Formula, Space group, Case, Theory, Result, measured
SnPbSi2O8, Cmmm, -, PET-OMAD-S (machine-learned potential), lowest optical phonon at the zone centre (negative if imaginary) 84.84 cm⁻¹; mean linear thermal expansion coefficient at 300 K 5.014 10⁻⁶/K; mean Grüneisen parameter at 300 K 1.143; heat capacity at constant pressure at 300 K 213.0 J/(mol K); entropy at 298.15 K 189.5 J/(mol K), -
hexagonal UReB3, P63/mmc, -, r2SCAN, energy above hull 0.0 meV/atom; cohesive energy 6.89 eV/atom; states at Fermi level 0.47 per eV per atom; unenhanced Sommerfeld coefficient 5.50 mJ/(mol K²); density 13.37 g/cm³; formation energy with spin-orbit coupling -0.618 eV/atom, -
orthorhombic La2AgZn, Pmm2, -, r2SCAN, energy above hull 7 meV/atom; cohesive energy 3.34 eV/atom; states at Fermi level 0.68 per eV per atom; unenhanced Sommerfeld coefficient 6.36 mJ/(mol K²); density 7.09 g/cm³, -
tetragonal Ti4IrZn3, P4/mmm, -, PBEsol+DMFT, electronic heat capacity coefficient γ 18.648 mJ/(mol K²), -
EuV(PO4)2, C2/m, -, r2SCAN+U, energy above hull 9 meV/atom; states at Fermi level 0.70 per eV per atom; unenhanced Sommerfeld coefficient 19.7 mJ/(mol K²); density 4.43 g/cm³, -
AlB2-type CrB2, P6/mmm, +0.75% isotropic strain within the (11-20) plane, PBEsol+DMFT, electronic heat capacity coefficient γ 19.503 mJ/(mol K²), "CrB2 (P6/mmm): Sommerfeld coefficient 12.99 mJ/(mol K²) (at a low temperature, from the heat capacity, on a single crystal)"
Rh3Sn2, P-3m1, -, "r2SCAN, harmonic", ratio of the lowest phonon gap's upper edge to its lower (1 if there is no gap) by r2SCAN 1; zero-point energy by r2SCAN 28.5 meV per atom; vibrational entropy at 298 K by r2SCAN 176.0 J/(mol K), -
BaAgAu2Sn, I-4m2, -, r2SCAN, energy above hull 42 meV/atom; cohesive energy 3.53 eV/atom; states at Fermi level 0.42 per eV per atom; unenhanced Sommerfeld coefficient 4.90 mJ/(mol K²); density 9.96 g/cm³; formation energy with spin-orbit coupling -0.526 eV/atom, -
orthorhombic HoFe6Ga6, Immm, -, r2SCAN, energy above hull 0.0 meV/atom; states at Fermi level 0.40 per eV per atom; unenhanced Sommerfeld coefficient 12.2 mJ/(mol K²); density 8.30 g/cm³; net moment without 4f moments 13.07 μB per formula unit, -
hexagonal Zr4InBiN2, P-6m2, -, r2SCAN, energy above hull 106 meV/atom; cohesive energy 5.74 eV/atom; states at Fermi level 0.59 per eV per atom; unenhanced Sommerfeld coefficient 11.20 mJ/(mol K²); density 8.34 g/cm³; formation energy with spin-orbit coupling -1.106 eV/atom, -
AuZnAl, Fddd, -, r2SCAN, energy above hull 33 meV/atom; cohesive energy 3.14 eV/atom; states at Fermi level 0.31 per eV per atom; unenhanced Sommerfeld coefficient 2.16 mJ/(mol K²); density 8.83 g/cm³; formation energy with spin-orbit coupling -0.345 eV/atom, -
Hf6CoRh5, Cmmm, -, r2SCAN, energy above hull 59 meV/atom; cohesive energy 6.64 eV/atom; states at Fermi level 0.72 per eV per atom; unenhanced Sommerfeld coefficient 20.4 mJ/(mol K²); density 13.34 g/cm³; formation energy with spin-orbit coupling -0.806 eV/atom, -